Calculated properties

[DFT-r2SCAN] Y8FeIn3 in P63mc: Fermi-level DOS projected onto Y 4d orbitals (per eV per Y atom) = 0.32, Fermi-level DOS projected onto Fe 3d orbitals (per eV per Fe atom) = 0.38, Fermi-level DOS projected onto In 5s orbitals (per eV per In atom) = 0.007, Fermi-level DOS projected onto In 5p orbitals (per eV per In atom) = 0.15
[r2SCAN+rVV10] Ca1 Sb2 Sr1 Zn1 in Cmc2_1, 300 K: lattice heat conductivity = 1.8 W/mK, isotopically pure lattice thermal conductivity = 1.8 W/mK, lattice thermal conductivity at a grain size of 100 nm = 1.4 W/mK, lattice thermal diffusivity αL = 1.3 mm²/s, constant-volume heat capacity = 1.37 MJ/(m³ K), heat-capacity-weighted anharmonic phonon linewidth as a percentage of frequency = 1.8
[DFT-r2SCAN] O1 S1 Y1 in Cmce: band gap pressure coefficient = 2.4 meV/GPa, theoretical band-gap deformation potential dE_g/d ln V = -0.26 eV, theoretical hydrostatic deformation potential of the lowest direct gap (dE/d ln V) = -1.40 eV, bulk modulus B = 108 GPa
[DFT-r2SCAN] Al9 Ca1 Ir2 in I4_1/amd: ε2^inter(0.5 eV) = 66, ε2^inter(0.75 eV) = 46, ε2^inter(1 eV) = 32, ε2^inter(1.25 eV) = 30, ε2^inter(1.5 eV) = 32, ε2^inter(2 eV) = 27
[DFT (LDA)] Al1 Fe2 in I4/mcm: DOS within ~0.2 eV of EF = 0.885 states/eV per atom, spin polarisation in the vicinity of the Fermi level = -40.68 %, largest on-site spin moment = 2.105 μB
[DFT-r2SCAN] Cu1 S24 Sc23 Se24 in P1: G-modulus = 30 GPa
[r2SCAN+rVV10] Cl6 Cs1 Ge1 Y1 in P312: average QTAIM charge of Cs = 0.90 e, average QTAIM charge of Y = 2.18 e, average QTAIM charge of Ge = 1.20 e, average QTAIM charge of Cl = -0.71 e
[r2SCAN+SOC] Mg2LaCdP3 in P63/mmc: heat of formation = -0.95 eV/atom
[r2SCAN+rVV10] C4H8BF4LiO in P2_1/c: elastic modulus c11 = 18.5 GPa, elastic modulus c12 = 7.8 GPa, elastic modulus c13 = 6.9 GPa, elastic modulus c22 = 27.8 GPa, elastic modulus c23 = 7.3 GPa, elastic modulus c33 = 19.9 GPa
[r2SCAN+rVV10 with HSE06 band edges] film of tetragonal TaO2(100) on trigonal ZrSe2(0001) (remark: this method failed a lab check: a barrier's change between two metals on one substrate): barrier height ΦBn = 0.186 eV, barrier height ΦBp = 0.660 eV
[r2SCAN+rVV10] C10H8Br2Cl2CuN2 in P2_1/c: Vzz at the Cl nucleus = 12.0 ×10²¹ V/m², η of the EFG at Cl = 0.36, magnitude of e²qQ/h at the Cl site = 23.8 MHz, position of the highest-frequency peak in the chlorine NQR spectrum = 12.1 MHz
[DFT-r2SCAN] Se3 Sn2 Sr1 in Immm: hole conductivity effective mass (directional harmonic mean) = 0.154 m₀
[DFT-HSE06] Cd2 Hg2 Mg1 Te5(1110) in I-4m2, Cd2 Hg2 Mg1 Te5-terminated, with Cd2 Hg2 Mg1 Te5 beneath, from the bulk band edges: surface IP = 5.56 eV
[DFT-PBEsol] Ag1 Cu2 In4 in R-3m: heat of formation = 0.01 eV/atom
[r2SCAN+rVV10] Ag2CdSiTe2Se2 in C2: vibrational Helmholtz free energy at 50 K = 23 meV per atom, vibrational Helmholtz free energy at 100 K = 15 meV per atom, vibrational Helmholtz free energy at 200 K = -14 meV per atom, vibrational Helmholtz free energy at 298 K = -54 meV per atom, vibrational Helmholtz free energy at 600 K = -220 meV per atom, vibrational Helmholtz free energy at 1000 K = -499 meV per atom
[DFT-HSE06] Bi2Se3 (bismuth triselenide) in P31c, (10-10) plane strained biaxially by +2%: CBM effective mass = 0.26 m₀ [experiment: unstrained Bi2Se3 (trigonal, R-3m): electron mass = 0.15 m_e (density-of-states)]
[SevenNet-0 (machine-learned potential)] Au1 Ti1 Zn2 in P4/mmm: lowest q = 0 optical phonon frequency ν_opt (minus sign if imaginary) = 76.98 cm-1
[B3LYP] α-calcium silicon nitride: atomic volume = 12.3 A^3/atom [experiment: volume = 12.11 Å³/atom (150 K, diffraction)]
[DFT-r2SCAN] Pt5 Sc6 Zn1 in Immm: unscreened Drude plasma energy = 4.57 eV, minimum unscreened plasma energy over polarizations = 3.70 eV, lowest plasmon excitation energy = 12.43 eV, plasmonic FOM (−Re ε/Im ε) at 633 nm = 0.85, solar absorptance αs (opaque) = 37 %, luminous transmittance of a 10 nm thick film = 54 %
[DFT-r2SCAN] Ag2 La1 in Imma: ħω_max = 19 meV
[r2SCAN+rVV10] amorphous H45Si55 (2.042 g/cc) (remark: a learned potential made the glass; this method failed its lab check; its conductivities tend to be low): Allen–Feldman (AF) thermal conductivity at room temperature = 0.543 W/mK, thermal diffusivity coefficient at room temperature = 0.289 mm²/s
[DFT-HSE06] La2 Pt2 Zn1 in Immm: theoretical bandgap = 0.00 eV
[DFT-HSE06] hafnon (hafnium(IV) silicate), (110) plane strained biaxially by -1%: lowest q = 0 optical phonon frequency ν_opt (minus sign if imaginary) = 143.9 cm-1
[r2SCAN+rVV10 with the gap of HSE06, with independent particles] Al1 Ga1 Sb2 in P-4m2: thin-film extinction coefficient (k) at λ = 193 nm = 2.58, film n at 193 nm = 0.96
[r2SCAN shifted to the HSE06 gap] Ba1 Ir2 P2 in P3_221: theoretical absorption threshold measured from the band-gap energy = 0.02 eV, direct-transition absorption onset at α = 10 × 10⁴ cm⁻¹ = 0.63 eV, direct absorption coefficient at 589 nm = 58 per μm, theoretical maximum power conversion efficiency of a 0.5 μm thick solar cell from direct absorption = 13.4 %
[r2SCAN+rVV10] C28H16N4O2S2 in P-1: Vzz at the O nucleus = 17.0 ×10²¹ V/m², η of the EFG at O = 0.67, magnitude of e²qQ/h at the O site = 10.5 MHz, position of the highest-frequency peak in the oxygen NQR spectrum = 2.94 MHz, Vzz at the S nucleus = 17.2 ×10²¹ V/m², η of the EFG at S = 0.75
[DFT-r2SCAN] Ag7Te in Fm-3m: unscreened Drude plasma energy = 5.16 eV, plasmonic FOM (−Re ε/Im ε) at 633 nm = 1.5, solar absorptance αs (opaque) = 26 %, luminous transmittance of a 10 nm thick film = 35 %, mean imaginary part of the interband dielectric function from 800 to 2500 nm = 59
[DFT-r2SCAN] As3 Ga4 Sb1 in P6_3mc, at the lattice parameters of Ga4SbP3: VRH shear modulus G = 45.24 GPa, polycrystalline Young's modulus (Hill) = 117.6 GPa, c11 = 164.3 GPa, c12 = 72.90 GPa, c13 = 53.13 GPa
[r2SCAN+U] Cu1 O8 W2 Zn1 in P1: Cu 3d orbital occupancy per atom = 9.1, mean energy of the filled copper 3d states measured from the valence band edge = -3.21 eV, Zn 3d orbital occupancy per atom = 9.9, mean energy of the filled zinc 3d states measured from the valence band edge = -4.23 eV, W 5d orbital occupancy per atom = 3.0, mean energy of the filled tungsten 5d states measured from the valence band edge = -4.34 eV
[DFT-r2SCAN] Cu2 Ga3 in P4/mmm: heat of formation = -0.04 eV/atom
[MS0] Al2 Ca2 In1 S8 V1 in P-42m: largest on-site spin moment = 1.882 μB
[r2SCAN+rVV10] 1T-Nb2CS2: G-modulus = 49.2 GPa, elastic modulus (E) = 121 GPa, Poisson's ratio (μ) = 0.23, ρ_calc = 5.41 g/cm3, bulk modulus B = 59.0 GPa, A^U = 5.2